Simulation summary

Task: estimate the PET-OMAD-S (machine-learned potential) result for YAg2 in I4/mmm.
Answer: lowest optical-branch frequency at the BZ center (negative for an imaginary mode) 109.6 cm⁻¹, direction-averaged CLTE at 300 K 14.77 ppm/°C, α_⊥c(300 K) 13.68 ppm/°C, linear thermal expansion coefficient parallel to the c axis at 300 K 16.95 ppm/°C, thermodynamic Grüneisen parameter γ_th at 300 K 1.866 and isobaric heat capacity at 300 K 74.67 J/(mol K)

Q: What does a learned potential, harmonic, at constant volume, on a structure that the potential relaxed and DFT didn't give for Ba5Zr5Ge2S19 in P21/m?
A: The harmonic heat capacity at 298 K by a learned potential is 707 J/(mol K).

Task: estimate the PBEsol+DMFT at 600 K result for SrLaTi₂O₆ (strontium lanthanum titanium oxide) in I4̄2m.
Answer: magnetic-ion contribution to the states at the poorer edge of the DMFT gap (0 if there is no gap or a wide band sets it) 0.0 % and electronic heat capacity coefficient by DMFT 12 mJ/(mol K²)

Q: What does PET-OMAD-S (machine-learned potential) give for anatase-type SnO₂?
A: The lowest optical-branch frequency at the BZ center (negative for an imaginary mode) is 141.8 cm⁻¹, the direction-averaged CLTE at 300 K is 4.302 ppm/°C, the α_⊥c(300 K) is -1.515 ppm/°C, the linear thermal expansion coefficient parallel to the c axis at 300 K is 15.94 ppm/°C, the thermodynamic Grüneisen parameter γ_th at 300 K is 0.840 and the isobaric heat capacity at 300 K is 57.18 J/(mol K).
When SnO2 (P42/mnm) is measured, the linear thermal expansion coefficient is 3.4 10⁻⁶/K (300 K, average over axes). When SnO2 (cassiterite, P42/mnm) is measured, the linear thermal expansion coefficient is 3.9 10⁻⁶/K (along c, 313 K) and the heat capacity is 52.6 J/(mol K) (298.15 K). When SnO2 (rutile, P42/mnm) is measured, the linear thermal expansion coefficient is 4 10⁻⁶/K (in the basal plane) and the Grüneisen parameter is 0.892 (298 K, thermodynamic, from measured expansion, bulk modulus and heat capacity).

Task: estimate the DFT (PBEsol) result for MgGeN₂ in I4̄2d.
Answer: lowest optical-branch frequency at the BZ center (negative for an imaginary mode) 249.5 cm⁻¹, relative permittivity ε_r (electronic contribution, averaged over directions) 5.098, direction-averaged CLTE at 300 K 3.864 ppm/°C, thermodynamic Grüneisen parameter γ_th at 300 K 0.745, isobaric heat capacity at 300 K 69.48 J/(mol K) and 298.15 K entropy 58.80 J/(mol K)

Task: estimate the PET-OMAD-S (machine-learned potential) result for Li2O in Fm-3m.
Answer: direction-averaged CLTE at 300 K 20.72 ppm/°C, thermodynamic Grüneisen parameter γ_th at 300 K 1.361, isobaric heat capacity at 300 K 53.79 J/(mol K) and 298.15 K entropy 36.57 J/(mol K)
In the lab, Li2O (Fm-3m) shows a linear thermal expansion coefficient of 33.6 10⁻⁶/K (300 to 1280 K, mean linear coefficient), a heat capacity of 54.09 J/(mol K) (298.15 K, evaluated compilation) and a standard entropy of 37.6 J/(mol K) (cubic, 298.15 K).

Q: What does DFT (PBEsol) give for Mo in Im-3m (at 7.5 GPa)?
A: The direction-averaged CLTE at 300 K is 4.216 ppm/°C, the thermodynamic Grüneisen parameter γ_th at 300 K is 1.512, the isobaric heat capacity at 300 K is 23.59 J/(mol K) and the 298.15 K entropy is 27.72 J/(mol K).
Experimentally, Mo (Im-3m) at ambient pressure has a linear thermal expansion coefficient of 4.9 10⁻⁶/K (fiber), a heat capacity of 24.1 J/(mol K) (solid) and a standard entropy of 28.66 J/(mol K) (298 K). Experimentally, Mo (bcc, Im-3m) at ambient pressure has a Grüneisen parameter of 1.6 (293 K).

Task: estimate the PBEsol, quasi-harmonic to first order, at constant pressure, with the electrons' part, if any result for the Na-Mg-Tl-Pb compound NaMgTlPb in F4̄3m.
Answer: heat capacity at constant pressure at 300 K by PBEsol 102.8 J/(mol K)

Q: What does r2SCAN+U, harmonic give for Li₂Ni₅FeO₈ (lithium nickel iron oxide) in Cmmm?
A: The upper limit over lower limit of the lowest-frequency gap in the r2SCAN+U phonon spectrum (set to 1 without a gap) is 1, the vibrational zero-point energy at the r2SCAN+U level is 62.2 meV atom⁻¹ and the lattice vibrational entropy at 298 K from r²SCAN+U harmonic phonons is 285 J/(mol K).

Q: What does a learned potential, quasi-harmonic to first order, at constant pressure, on a structure that the potential relaxed and DFT didn't give for Ni2Si5P7 in Imm2?
A: The heat capacity at constant pressure at 300 K by a learned potential is 286 J/(mol K).

Task: estimate the PET-OMat, anharmonic (SCPH), on a structure that the potential relaxed and DFT didn't result for the K-Ba-Sn-Bi compound KBa₃SnBi in Pmc2₁ (temperature: 600).
Answer: S_vib (600 K, SCPH, MLIP) 435.0 J/(mol K), minimum T with no imaginary phonon modes (SCPH + MLIP) 0.0 K and degree of anharmonicity σ at 600 K from SCPH with a machine-learning interatomic potential, neglecting zero-point vibrations 0.41

Task: estimate the r2SCAN, harmonic result for ZnSnF6 in R-3.
Answer: upper-to-lower edge frequency ratio of the lowest phonon band gap (r2SCAN, 1 if no gap) 1.3, ZPVE (r²SCAN) 52.1 meV atom⁻¹ and r2SCAN vibrational entropy at 298 K 198.4 J/(mol K)

Task: estimate the DFT (PBE) result for bcc Li (at 3 GPa).
Answer: isobaric heat capacity at 300 K 22.47 J/(mol K) and 298.15 K entropy 24.98 J/(mol K)
When Li (Im-3m) at ambient pressure is measured, the heat capacity is 24.41 J/(mol K) (273 to 373 K, mean over 0-100 C) and the standard entropy is 29.1 J/(mol K) (298.15 K, evaluated compilation).

Task: estimate the a learned potential, harmonic, on a structure that the potential relaxed and DFT didn't result for AgLaTe₂ (silver lanthanum telluride) in P4̄2₁m.
Answer: MLIP ratio of the top to the bottom of the first phonon gap (1 if gapless) 1, MLIP zero-point energy E_ZPE 16.6 meV atom⁻¹ and vibrational entropy at 298 K from a machine-learning potential 199.2 J/(mol K)

Task: estimate the PET-OMAD-S (machine-learned potential) result for MgZnSe₂ (magnesium zinc selenide) in P4̄m2.
Answer: direction-averaged CLTE at 300 K 6.444 ppm/°C, thermodynamic Grüneisen parameter γ_th at 300 K 0.642, isobaric heat capacity at 300 K 93.72 J/(mol K) and 298.15 K entropy 140.88 J/(mol K)

Task: estimate the DFT (PBEsol) result for L12 Cu₃Au in Pm3̄m (at 8 GPa).
Answer: lowest optical-branch frequency at the BZ center (negative for an imaginary mode) 137.0 cm⁻¹, direction-averaged CLTE at 300 K 10.79 ppm/°C, thermodynamic Grüneisen parameter γ_th at 300 K 2.162, isobaric heat capacity at 300 K 96.88 J/(mol K) and 298.15 K entropy 133.52 J/(mol K)
In the lab, Cu0.75Au0.25 (Pm-3m) at ambient pressure shows a heat capacity of 24.5 J/(mol K) (298.15 K, isothermal calorimetry) and a standard entropy of 37.15 J/(mol K) (S(298.15 K) - S(0) from isothermal calorimetry). In the lab, Cu3Au (Cu3Au I, ordered, Pm-3m) at ambient pressure shows a linear thermal expansion coefficient of 15.9 10⁻⁶/K (293 K).

Q: What does PBEsol, quasi-harmonic to first order, at constant pressure, with the electrons' part, if any give for rock-salt CaS in Fm3̄m?
A: The heat capacity at constant pressure at 300 K by PBEsol is 46.8 J/(mol K).
In experiments on it, the heat capacity is 47 J/(mol K) (298 K).

Q: What does DFT (PBEsol) give for Li8Se3S in Pm-3m?
A: The relative permittivity ε_r (electronic contribution, averaged over directions) is 4.319, the direction-averaged CLTE at 300 K is 23.12 ppm/°C, the thermodynamic Grüneisen parameter γ_th at 300 K is 1.214, the isobaric heat capacity at 300 K is 264.5 J/(mol K), the 298.15 K entropy is 284.4 J/(mol K) and the directionally averaged long-wavelength refractive index is 2.078.

Q: What does DFT (PBEsol) give for fcc Zr?
A: The direction-averaged CLTE at 300 K is 7.057 ppm/°C, the thermodynamic Grüneisen parameter γ_th at 300 K is 1.091, the isobaric heat capacity at 300 K is 25.46 J/(mol K) and the 298.15 K entropy is 43.21 J/(mol K).
When Zr (P63/mmc) is measured, the linear thermal expansion coefficient is 5.9 10⁻⁶/K (273 to 373 K), the Grüneisen parameter is 1.09, the heat capacity is 25.4 J/(mol K) (298.15 K, evaluated compilation) and the standard entropy is 39 J/(mol K) (298 K).

Q: What does DFT (PBEsol) give for AlB2-type YB₂?
A: The direction-averaged CLTE at 300 K is 5.907 ppm/°C, the thermodynamic Grüneisen parameter γ_th at 300 K is 1.202, the isobaric heat capacity at 300 K is 54.75 J/(mol K) and the 298.15 K entropy is 45.99 J/(mol K).
In experiments on YB2 (P6/mmm), the linear thermal expansion coefficient is 9.4 10⁻⁶/K (along a, 300 to 900 K).

Task: estimate the a learned potential, harmonic, at constant volume, on a structure that the potential relaxed and DFT didn't result for Sr2Y5As4 in P-3m1 (element: Sr).
Answer: harmonic heat capacity at 298 K by a learned potential 263 J/(mol K)

Q: What does PET-OMAD-S (machine-learned potential) give for SrAl4 in Fmmm?
A: The direction-averaged CLTE at 300 K is 18.01 ppm/°C, the thermodynamic Grüneisen parameter γ_th at 300 K is 1.593, the isobaric heat capacity at 300 K is 117.35 J/(mol K) and the 298.15 K entropy is 152.45 J/(mol K).

Q: What does PBEsol, quasi-harmonic to first order, at constant pressure give for rock-salt RbCl?
A: The heat capacity at constant pressure at 300 K by PBEsol is 51.8 J/(mol K).
When it is measured, the heat capacity is 52.4 J/(mol K) (298.15 K, evaluated compilation).

Task: estimate the PBEsol, harmonic result for HfSiP2N6 in C2/c.
Answer: ratio of upper to lower edge frequency of the lowest phonon band gap (PBEsol, 1 if no gap) 1.13, E_ZPE from PBEsol phonons 104.3 meV atom⁻¹ and S_vib (298 K, PBEsol) 111 J/(mol K)

Task: estimate the DFT (PBEsol) result for the Ag-Ni-Sn compound AgNi₂Sn in Fm3̄m.
Answer: lowest optical-branch frequency at the BZ center (negative for an imaginary mode) 150.5 cm⁻¹, direction-averaged CLTE at 300 K 14.70 ppm/°C, thermodynamic Grüneisen parameter γ_th at 300 K 2.447, isobaric heat capacity at 300 K 100.16 J/(mol K) and 298.15 K entropy 150.60 J/(mol K)

Task: estimate the DFT (PBEsol) result for the Mg-Lu compound MgLu in R3̄m.
Answer: direction-averaged CLTE at 300 K 14.29 ppm/°C, thermodynamic Grüneisen parameter γ_th at 300 K 1.250, isobaric heat capacity at 300 K 49.76 J/(mol K) and 298.15 K entropy 80.86 J/(mol K)

Task: estimate the PET-OMAD-S (machine-learned potential) result for AlB2-type NbB2 in P6/mmm.
Answer: direction-averaged CLTE at 300 K 7.692 ppm/°C, thermodynamic Grüneisen parameter γ_th at 300 K 1.907, isobaric heat capacity at 300 K 50.61 J/(mol K) and 298.15 K entropy 40.86 J/(mol K)
Experiment gives it a linear thermal expansion coefficient of 7.9 10⁻⁶/K (293 to 1273 K), a heat capacity of 48 J/(mol K) (hexagonal) and a standard entropy of 37.7 J/(mol K) (298 K).

Task: estimate the r2SCAN, quasi-harmonic to first order, at constant pressure, with the electrons' part, if any result for BaB2C6 in Fmm2.
Answer: heat capacity at constant pressure at 300 K (r2SCAN) 101.7 J/(mol K)

Task: estimate the r2SCAN, harmonic result for LiB₂O₃F in R3 (element: F).
Answer: upper-to-lower edge frequency ratio of the lowest phonon band gap (r2SCAN, 1 if no gap) 1.08, ZPVE (r²SCAN) 115.2 meV atom⁻¹, r2SCAN vibrational entropy at 298 K 90.3 J/(mol K), centroid of the F-projected phonon DOS calculated with r2SCAN 321 cm⁻¹, average force constant of the F atoms from the r2SCAN meta-GGA 193 N/m and one-dimensional root-mean-square displacement of fluorine at 0 K from r2SCAN 0.0779 Å

Q: What does PBEsol, harmonic give for TaVO₅ (tantalum vanadium oxide) in Cmcm?
A: The ratio of upper to lower edge frequency of the lowest phonon band gap (PBEsol, 1 if no gap) is 1.34, the E_ZPE from PBEsol phonons is 71.1 meV atom⁻¹ and the S_vib (298 K, PBEsol) is 144.9 J/(mol K).

Q: What does a learned potential, harmonic, at constant volume, on a structure that the potential relaxed and DFT didn't give for CsAuO₂ (cesium gold oxide) in Cmcm?
A: The harmonic heat capacity at 298 K by a learned potential is 82.0 J/(mol K).

Q: What does PET-OMAD, anharmonic (SCPH), at 300 K (on a structure that the potential relaxed and DFT didn't) give for BiInTe₂ (bismuth indium telluride) in R3̄m (temperature: 300)?
A: The equilibrium volume at 300 K (SCPH, MLIP) is 32.48 Å³/atom and the S_vib (300 K, SCPH, MLIP) is 210.4 J/(mol K).